Compound & Space group & Case & observed & Theory & Result \\
\hline
InPbRbTe3 & Cmcm, orthorhombic & - & - & r2SCAN+rVV10 & band center ε_5s − E_VBM of occupied In states -6.02 eV; indium 5p occupation number per atom 1.8; tellurium 5s occupation number per atom 1.8; band center ε_5s − E_VBM of occupied Te states -10.57 eV; tellurium 5p occupation number per atom 4.5; band center ε_5p − E_VBM of occupied Te states -1.92 eV \\
Ga2Zn2Mg & I4/mmm, tetragonal & - & - & DFT-r2SCAN & interband ε2 at 3 eV 17; interband ε2 at 5 eV 2.9 \\
BaV2O6·H2O & P2_12_12_1, orthorhombic & - & - & HSE06+D3 & bulk modulus K 37 GPa \\
CrTi2Zr2N5 & I4/mmm, tetragonal & - & - & DFT-HSE06 & magnetic moment 0.29 μB per atom \\
Ba4KAs3O & I4/mcm, tetragonal & - & - & r2SCAN+rVV10 & E_hull 0.0 meV atom⁻¹; cohesive energy Ec 4.03 eV/atom; volumetric mass density 4.95 g cm⁻³ \\
HfK2TeO6 & Fm-3m, cubic & - & - & DFT-r2SCAN & VB1–VB2 splitting 0.00 eV \\
Be3ZnTe4 & P-43m, cubic & N substituting for Te (NTe), in the growth that favours it most & - & r2SCAN with HSE06 band edges & defect formation energy with EF halfway between the VBM and CBM 1.98 eV \\
Mg4RhPd2Au & R-3m & - & - & DFT-r2SCAN & small-sphere absorption in water over the 400–700 nm range 25 μm²/μm³; small-sphere absorption in water over the 700–1350 nm range 4.3 μm²/μm³ \\
PaLaO4 & R-3m, rhombohedral & temperature: 300 & - & DFT-r2SCAN & lattice thermal conductivity along the most conductive direction at 300 K (BTE, r2SCAN) 9.69 W/(m K); isotope-pure κph at T = 300 K, averaged over directions (BTE, r2SCAN) 9.35 W/(m K); relative weight of four-phonon processes in the scattering of heat-conducting phonons at 300 K (r2SCAN Boltzmann transport) 3.4 %; phonon mean-free-path at a normalised accumulated thermal conductivity of 0.5 at 300 K (Peierls–Boltzmann equation, r²SCAN) 27.3 nm; a-axis lattice thermal conductivity at 300 K (r2SCAN, phonon BTE) 9.17 W/(m K); b-axis lattice thermal conductivity at 300 K from the Boltzmann transport equation with r2SCAN 9.17 W/(m K) \\
UAsS & P4/nmm, tetragonal & - & ordered moment 1.24 μB (for U, by neutron scattering) & HSE12s & largest local spin magnetic moment μ_spin 2.594 μB \\
ZnMoN2 & P63mc & - & - & mBJ & band gap calculated with the modified Becke–Johnson potential 0.39 eV \\
CuNaBr4 & P2_1/c, monoclinic & - & - & r2SCAN+rVV10 & formation energy -0.75 eV/atom \\
AlInAg2O4 & P-3m1, trigonal & p-type carriers & - & HSE06 + SOC & maximum S²σ/τ at 300 K 50 ×10¹⁰ W/(m K² s); maximum S²σ/τ at 600 K 79 ×10¹⁰ W/(m K² s); maximum S²σ/τ at 900 K 99 ×10¹⁰ W/(m K² s) \\
Au2Co7 & P-31m, trigonal & - & - & DFT-HSE06 & DOS within ~0.2 eV of EF 0.300 states/eV per atom; spin polarisation near the Fermi level -38.09 %; largest local spin magnetic moment μ_spin 2.183 μB \\
AcLaLi4K2As4 & C2/m, monoclinic & +0.5% biaxial strain in the (001) plane & - & DFT-r2SCAN & lowest zone-center optical phonon frequency (negative if imaginary) 68.25 cm-1; orientationally averaged electronic relative permittivity εr,∞ 7.705; directionally averaged long-wavelength refractive index 2.776 \\
Ni12Tb2As7 & P-6, hexagonal & - & - & DFT-r2SCAN & Tb 5d PDOS at EF (states/eV/Tb atom) 0.47; Ni 3d PDOS at EF (states/eV/Ni atom) 0.59; As 4s PDOS at EF (states/eV/As atom) 0.023; As 4p PDOS at EF (states/eV/As atom) 0.29 \\
Sr4Nb2O9 & P-3c1 & - & - & G0W0 with spin-orbit coupling & theoretical band-gap energy 6.08 eV \\
AuBaH3 & R3m, rhombohedral & - & - & DFT-HSE06 & theoretical Eg (direct) 3.516 eV \\
K2TcI2Br4 & C2/m & - & - & r2SCAN+rVV10 & minimum technetium–bromine bond distance d_min 2.52 Å; minimum technetium–iodine bond distance d_min 2.74 Å; minimum potassium–bromine bond distance d_min 3.39 Å \\
NbTa11 & Cmmm, orthorhombic & - & - & DFT-r2SCAN & CIE 1976 lightness 68; CIELAB a* 12; CIE 1976 b* coordinate -4; chroma (C*ab) 13 \\
Hg2Al & P21/m & on the lattice of Ag2Al & - & DFT-HSE06 & lowest zone-center optical phonon frequency (negative if imaginary) 36.86 cm-1 \\
ZrGaBiO5 & Pbam, orthorhombic & - & - & r2SCAN+rVV10 & theoretical direct band gap 2.98 eV \\
Bi2CsBr7 & P-1, triclinic & - & - & r2SCAN+rVV10 & valence-band hole effective mass at an angle of 5° to a 3.9 m₀; effective mass of holes at 9° to the ac-plane normal 5.7 m₀; m* of holes at 6° from the normal to (001) 9.1 m₀ \\
Zr4CoIr & I422 & - & - & PBEsol+DMFT & largest long-lived d-shell local moment in the paramagnetic state 0.183 μB; maximum instantaneous local moment of a d shell 1.457 μB; effective mass enhancement 1.070 \\